Calculated properties

At the r2SCAN+SOC level, Ag2CdGeSe2Te2 (C2, #5) (remark: doubtful: the gap is so narrow that the bands may be crossed or inverted) shows a calculated bandgap of 0.14 eV.
According to r2SCAN, Pd2AuZn (Cmmm, #65) has an electronic density of states near the Fermi level (within about 0.4 eV) of 0.255 states/eV per atom.
At the r2SCAN level, LiRhGeO4 (Imma, #74) shows a second-order elastic constant C44 of 103 GPa, a second-order elastic constant C55 of 108 GPa and a second-order elastic constant C66 of 60.4 GPa.
According to r2SCAN+rVV10, cubic InSb(111)A covered by hexagonal FeSn(0001) (remark: this method failed a lab check: work of separation) has a W_sep of 1.73 J/m².
According to r2SCAN+rVV10, LaAlTe3 (C2/m, #12) has an energy above the convex hull of 68 meV per atom, an energy of cohesion of 4.23 eV atom⁻¹, a ρ of 5.55 g/cm^3 and a DFT+SOC formation energy of -1.129 eV atom⁻¹.
According to r2SCAN+U, beta-NiUO4 (calculated at 600 K) has a cubic force at classical thermal amplitudes (% of harmonic) of 19, a percentage contribution of four-phonon processes to the scattering of heat-carrying phonons of 13 and a tunnelling contribution as a percentage of thermal conductivity of 17.
When Ba2BiNbO6 (double perovskite, R-3) is measured, the smallest direct gap is 3.24 eV (film, UV-vis transmission and reflection). At the LDA level, Ba2BiNbO6 (R-3, #148) (biaxially strained by +2% in the (0001) plane, cell otherwise fixed) shows a calculated smallest direct gap of 2.161 eV.
At the r2SCAN level, Ca6Ir2In (Immm, #71) shows an energy above the convex hull of 23 meV per atom, an energy of cohesion of 3.63 eV atom⁻¹, a ρ of 4.83 g/cm^3 and a DFT+SOC formation energy of -0.377 eV atom⁻¹.